[PBEsol+DMFT] C3Hf2NV2 (Pmmm, no. 47), on the lattice of Hf2Ta2C3N: γ_el = 10.184 mJ/(mol K²)
[r²SCAN] Tm8CoIn3 (P63mc): energy above the hull (EAH) = 0.0 meV atom⁻¹, D(E_F) = 0.11 per eV per atom, unenhanced Sommerfeld coefficient γ = 3.2 mJ/(mol K²), ρ = 9.47 g cm⁻³, M_tot (excl. 4f) = 0.00 μB per formula unit
[PBEsol+DMFT] Ca2PtRh3 (R-3m, no. 166), at 2.5 GPa: γ_el = 11.856 mJ/(mol K²)
[r²SCAN] CrNi2 (Cmcm, no. 63): energy above the hull (EAH) = 38 meV atom⁻¹, cohesive energy (E_coh) = 4.23 eV per atom, D(E_F) = 1.16 per eV per atom, unenhanced Sommerfeld coefficient γ = 8.19 mJ/(mol K²), ρ = 8.45 g cm⁻³
[r²SCAN] N3Ti5V (Cmmm, no. 65): energy above the hull (EAH) = 40 meV atom⁻¹, cohesive energy (E_coh) = 6.10 eV per atom, D(E_F) = 0.42 per eV per atom, unenhanced Sommerfeld coefficient γ = 8.91 mJ/(mol K²), ρ = 5.12 g cm⁻³
[r²SCAN] Sr2MgCu3Ga4 (P-4m2): energy above the hull (EAH) = 103 meV atom⁻¹, cohesive energy (E_coh) = 3.13 eV per atom, D(E_F) = 0.51 per eV per atom, unenhanced Sommerfeld coefficient γ = 12.1 mJ/(mol K²), ρ = 5.60 g cm⁻³
[PBEsol+DMFT] GaMn2W (P4/mmm, no. 123): γ_el = 13.756 mJ/(mol K²)
[r²SCAN] CdCu2S2Se2Si (C2, no. 5): C_V at 50 K = 62.4 J/(mol K), C_V at 100 K = 116.8 J/(mol K), C_V at 200 K = 164.8 J/(mol K), C_V at 298 K = 181.6 J/(mol K), C_V at 600 K = 194.4 J/(mol K), C_V at 1000 K = 197.6 J/(mol K)
[r²SCAN, harmonic] LiZnF3 (R3c): S_vib(298 K, r2SCAN) = 111.5 J/(mol K), frequency of the top phonon branch at Γ at the r2SCAN level, ignoring LO-TO splitting = 493 cm⁻¹, r²SCAN minimum phonon frequency (negative if imaginary, otherwise set to 0) = 0 cm⁻¹, softest optical mode frequency at the Γ point (r2SCAN, negative for an unstable mode) = 153 cm⁻¹, r²SCAN mean phonon frequency = 281 cm⁻¹, zero-point energy (r2SCAN) = 52.2 meV atom⁻¹
[r²SCAN] amorphous Co65Fe15B13Ta7 (remark: a learned potential made the glass): vibrational entropy S_vib at room temperature = 3.31 k_B per atom, zero-point energy per atom = 43.2 meV atom⁻¹
[PBEsol+DMFT] NiRu2W (P4/mmm, no. 123), +2% uniaxial strain along [001]: γ_el = 6.896 mJ/(mol K²)
[PBEsol+DMFT] ScNbAl4 (F-43m): γ_el = 0.966 mJ/(mol K²)
[r²SCAN] Y3Ni2Ga9 (Immm): energy above the hull (EAH) = 30 meV atom⁻¹, cohesive energy (E_coh) = 3.99 eV per atom, D(E_F) = 0.30 per eV per atom, unenhanced Sommerfeld coefficient γ = 10.1 mJ/(mol K²), ρ = 6.91 g cm⁻³
[r²SCAN+rVV10] amorphous silicon yttrium oxynitride (Y/(Si+Y) = 0.28, N/(N+O) = 0.1) (remark: a learned potential made the glass): vibrational entropy S_vib at room temperature = 1.85 k_B per atom, zero-point energy per atom = 94.1 meV atom⁻¹
[PBEsol+DMFT] GeNb2 (I4/mcm, no. 140): γ_el = 5.202 mJ/(mol K²)
[r²SCAN] AuIrSr3 (C2/m, no. 12): energy above the hull (EAH) = 69 meV atom⁻¹, cohesive energy (E_coh) = 3.62 eV per atom, D(E_F) = 0.59 per eV per atom, unenhanced Sommerfeld coefficient γ = 6.95 mJ/(mol K²), ρ = 6.49 g cm⁻³, formation enthalpy with spin-orbit coupling = -0.424 eV per atom
[r²SCAN] Fe4InSc (F-43m, no. 216): energy above the hull (EAH) = 87 meV atom⁻¹, cohesive energy (E_coh) = 4.28 eV per atom, D(E_F) = 0.84 per eV per atom, unenhanced Sommerfeld coefficient γ = 11.88 mJ/(mol K²), ρ = 7.16 g cm⁻³
[r²SCAN+rVV10] α-BeI2 (Ibam): C_V at 50 K = 34.5 J/(mol K), C_V at 100 K = 47.1 J/(mol K), C_V at 200 K = 60.9 J/(mol K), C_V at 298 K = 67.2 J/(mol K), C_V at 600 K = 72.6 J/(mol K), C_V at 1000 K = 74.1 J/(mol K) [experiment: BeI2 (phase not stated): heat capacity = 71.1 J/(mol K) (298 K)]
[r²SCAN+U] FeMn7O48P12 (P1, no. 1): energy above the hull (EAH) = 97 meV atom⁻¹, D(E_F) = 0.33 per eV per atom, unenhanced Sommerfeld coefficient γ = 52.4 mJ/(mol K²), ρ = 3.38 g cm⁻³
[r²SCAN+rVV10] Ag2AsPS4 (P1): phonon entropy S_ph(50 K) = 49.6 J/(mol K), phonon entropy S_ph(100 K) = 111.2 J/(mol K), phonon entropy S_ph(200 K) = 208.0 J/(mol K), phonon entropy S_ph(298 K) = 276.8 J/(mol K), phonon entropy S_ph(600 K) = 408.8 J/(mol K), phonon entropy S_ph(1000 K) = 508.8 J/(mol K)
[r²SCAN] cooperite (platinum(II) sulfide) (PtS): phonon entropy S_ph(50 K) = 6.6 J/(mol K), phonon entropy S_ph(100 K) = 18.6 J/(mol K), phonon entropy S_ph(200 K) = 39.6 J/(mol K), phonon entropy S_ph(298 K) = 55.6 J/(mol K), phonon entropy S_ph(600 K) = 87.8 J/(mol K), phonon entropy S_ph(1000 K) = 112.8 J/(mol K) [experiment: standard entropy = 55.06 J/(mol K) (298.15 K, third-law entropy from heat capacity)]
[r²SCAN, harmonic] LaPd4Y (Cmcm, no. 63): ratio of upper to lower edge energy of the lowest-energy phonon gap with the r2SCAN meta-GGA (taken as 1 if gapless) = 1, zero-point energy (r2SCAN) = 21.6 meV atom⁻¹, S_vib(298 K, r2SCAN) = 246.0 J/(mol K)
[r²SCAN] Mo5Sc (C2/m, no. 12): energy above the hull (EAH) = 43 meV atom⁻¹, cohesive energy (E_coh) = 5.32 eV per atom, D(E_F) = 0.64 per eV per atom, unenhanced Sommerfeld coefficient γ = 9.00 mJ/(mol K²), ρ = 8.94 g cm⁻³
[r²SCAN] Hf2Pd4Sb4Zr (I-42m, no. 121): C_V at 50 K = 94 J/(mol K), C_V at 100 K = 195 J/(mol K), C_V at 200 K = 250 J/(mol K), C_V at 298 K = 263 J/(mol K), C_V at 600 K = 272 J/(mol K), C_V at 1000 K = 273 J/(mol K)